Computed values

ScIn2AlN4 (space group R-3m, #166), (0001)-plane biaxial strain: +1.2% by OFR2 → energy relative to the unstrained cell 4.439 meV/atom, mean in-plane stress, positive in tension 5.355 GPa
La4Ni6Au2SiGe7 (space group I-42m, #121) by SevenNet-0 (machine-learned potential) → formation energy -0.7 eV per atom
Rb2NaCmF6 (space group I4/m, #87) by r²SCAN → volume 18 Å³ per atom
Sc2TeO6 (space group P42/mnm) by r2SCAN shifted to the HSE06 gap → onset of direct absorption at 1 per μm 4.95 eV, calculated onset above band gap 0.60 eV, onset of direct absorption at 10 per μm 5.79 eV, direct absorption at 589 nm 0.00 per μm, efficiency of an ideal solar cell 0.5 μm thick by direct absorption 0.0 %
ordered MnSi0.5Ge0.5 (space group P21, #4) by HSEsol → magnetic moment 1.2 μB per atom; vs measured: MnSi0.5Ge0.5 (alloy, B20 cubic chiral, P213): saturation moment per atom = 0.5 μB (high-field magnetization)
Li2O (space group Pnma), +2.4% biaxial strain in the (001) plane, other dimensions held by r2SCAN+D3(BJ)-ATM (remark: without LO-TO splitting) → highest zone-center phonon 676 cm⁻¹; vs measured: unstrained Li2O (antifluorite, Fm-3m): highest zone-centre phonon = 520 cm⁻¹ (powder, Raman spectroscopy)
CsTl2TeSe (space group P21/m) by r2SCAN+rVV10 → field gradient Vzz (Se) 18.2 ×10²¹ V/m², field gradient's asymmetry (Se) 0.38
LaCuP (space group P-6m2) by r²SCAN → magnetisation 0.12 T, spin polarisation at Fermi level -42 %
Zn3SeS2 (space group Cc, #9) by r2SCAN's bands fitted to HSE06's (with spin-orbit coupling) → band gap of the bands used, in HSE06 with spin-orbit coupling 2.84 eV
ordered Sr0.0625Ca0.9375 (space group P4/mmm, #123) by r²SCAN → field gradient Vzz (Sr) 0.23 ×10²¹ V/m², field gradient's asymmetry (Sr) 0.00, quadrupole coupling size (Sr) 1.70 MHz, highest NQR line (Sr) 0.284 MHz
Sr2B2O5 (distrontium diborate) (space group P-1, #2) by r²SCAN → elastic constant (C44) 39.8 GPa, elastic constant (C55) 35.3 GPa, elastic constant (C66) 30.4 GPa, elastic constant (C14) -5.2 GPa, elastic constant (C15) 2.5 GPa, elastic constant (C16) -6.9 GPa
RbCaBiBr6 (space group P312) by r2SCAN+rVV10 → electron density of states mass 1.6 m_e, effective density of conduction states at 300 K 5e+19 per cm³, distance to the next conduction band 0.29 eV, hole mass 8.8 m_e, hole density of states mass 8.6 m_e, effective density of valence states at 300 K 6.3e+20 per cm³